Calculated properties

| compound | symmetry | case | expt. | functional | remark | result |
|---|---|---|---|---|---|---|
| In6Se3Te2S | Cm | sheet, 2 layers | - | PBEsol+D3 | doubtful: it includes the strain energy of another functional's geometry | cleavage energy 0.33 J/m2 |
| magnesium dioxide (MgO2) | Pa-3, No. 205 | - | MgO2 (Pa-3): optical gap = 4.41 eV (nanostructure, UV-Vis absorption) | HSE06 | - | calculated least direct gap 6.48 eV |
| Ru2NbSc | Fm-3m, No. 225 | - | - | PBE | - | density 8.76 g/cm³; energy above competing phases -171 meV/atom; cohesive energy 6.68 eV/atom; states at Fermi level 0.14 per eV per atom |
| NbTaN(11-20) surface | P3m1, No. 156 | film 4.6 angstroms in thickness | - | rev-vdW-DF2 | - | calculated band gap 0.00 eV |
| Mn3NaO6 | P1, No. 1 | - | - | r2SCAN | - | largest atomic moment 3.91 μB; magnetisation 0.53 T; lead of parallel spins over the best other order -23 meV per magnetic atom |
| NaBa2Pt3 | R-3m | - | - | rev-vdW-DF2 | - | magnetic moment 0.00 μB/atom |
| zincblende aluminum monophosphide | F-43m, No. 216 | uniaxially strained by +2% along [111] | - | GFN1-xTB (tight binding) | - | volume 21.8 Å³/atom |
| Ag2Ba3Te4 | Cm, No. 8 | - | - | DD-RSH-CAM with spin-orbit coupling | - | calculated excess of the least direct gap over the band gap by DD-RSH-CAM 0.15 eV |
| Sr3Ir4Ge4 | I-43m | - | - | phonons alone in PBEsol, at 300 K | - | mean free path of electrons at 300 K 3.5 nm |
| W2CCl2 | R-3m | - | - | HSE06 | - | calculated band gap 0.91 eV |
| NaLaO2 | R-3m | - | - | r2SCAN | - | density 5.00 g/cm³; energy above competing phases 49 meV/atom; cohesive energy 5.51 eV/atom |
| La2PSe | R-3m, No. 166 | - | - | r²SCAN+rVV10 | - | calculated band gap 0.00 eV |